First-principles data

CsCl-type RuSc, -0.5% biaxial strain in the (001) plane by PET-MAD-S 1.6 (machine-learned potential) (remark: without LO-TO splitting) → top optical phonon 210 cm⁻¹
Heusler AlHfNi2 by DFT-LDA → energy of formation -0.7 eV per atom [experimental value: formation enthalpy -232.8 kJ/mol (high-temperature direct synthesis calorimetry)]
AlPSe4 [I-4] by DFT (PBEsol) → computed smallest direct gap 1.499 eV
TaMoCAs [P3m1] by AM05 → density of states within about 0.2 eV of the Fermi level 0.378 states/eV per atom, mean Fermi velocity 3.218 10⁵ m/s
tungsten rhenium nitride (W2ReN3) [P4/mmm] by r2SCAN meta-GGA → net moment 0.0 μB per atom
BPS4 [I222] by r2SCAN+D4 → energy of formation -0.4 eV per atom
hcp Sc [P63/mmc], -1.5% uniaxial strain along [0001] by PET-OMAD-S (machine-learned potential) → lowest optical phonon at the zone centre (negative if imaginary) 141.4 cm⁻¹
HgCdAsBr [Pmma] by r2SCAN+D4 → computed least direct gap 1.55 eV
rubidium iron chloride (Rb4Fe3Cl12) [I4/mmm] by HSE06 hybrid DFT → computed least direct gap 1.96 eV, density 2.99 g/cm³
rubidium silver selenide (Rb5AgSe3) [Cmc21] by r2SCAN meta-GGA → net moment 0.0 μB per atom
lead zirconium titanium oxide (Pb2ZrTiO6) [Pmm2] by PW91 → computed smallest direct gap 2.374 eV
indium gallium nitride (InGaN2) [I-42d] by PET-OMAD-S (machine-learned potential) → elastic constant C44 102.7 GPa, Poisson's ratio (Hill average) 0.296, Vickers hardness (empirical estimate) 10.90 GPa, longitudinal speed of sound in a polycrystal 6.124 km/s, transverse speed of sound in a polycrystal 3.298 km/s, elastic Debye temperature 462.6 K
barium bismuth sulfide (Ba4Bi2S) [I-42d] by DFT (PBE) → energy of formation -1.2 eV per atom
NaBa3Nd8Pd4O20 [I4] by r2SCAN meta-GGA → volume 15 Å³ per atom
calcium copper platinum oxide (CaCu3Pt4O12) [Im-3] by r2SCAN meta-GGA → largest atomic moment 0.61 μB
Co7Ni intermetallic [Im-3m], double counting: fixed, kelvin: 600 by PBEsol+DMFT at 600 K with a fixed double counting → magnetic ions' share of the states at the poorer edge of the gap by DMFT, taken as 0 if there is no gap or a wide band sets it 0.0 %, mean lasting moment of the Co atoms by DMFT 1.2 μB
KSrRhH6 [F-43m] by r2SCAN+rVV10 → net moment 0.0 μB per atom
C2Ca2Si [Ibam] by r2SCAN meta-GGA → density 2.97 g/cm³, energy above competing phases 287 meV/atom, cohesive energy 4.91 eV/atom
barium calcium chloride (Ba2CaCl6) [P-62m] by r2SCAN, of the electrons alone, at long wavelengths → birefringence 0.028, refractive index 1.794
Ru3Al2B2 [Cmmm], no spin by r2SCAN meta-GGA → density 7.31 g/cm³, cohesive energy 5.70 eV/atom, states at Fermi level 0.379 per eV per atom
ytterbium vanadium oxide (Yb2VO4) [P21/c] by r2SCAN+U (remark: the magnetic order is undecided) → net moment 0.0 μB per atom
thortveitite (O7Sc2Si2) by r2SCAN meta-GGA → computed least direct gap 5.13 eV
ZrTaAl2 intermetallic [P4/mmm] by r2SCAN meta-GGA → energy of formation -0.4 eV per atom
europium titanium arsenide (EuTi2As2) [I4/mmm] by DFT (PBE) → net moment 0.0 μB per atom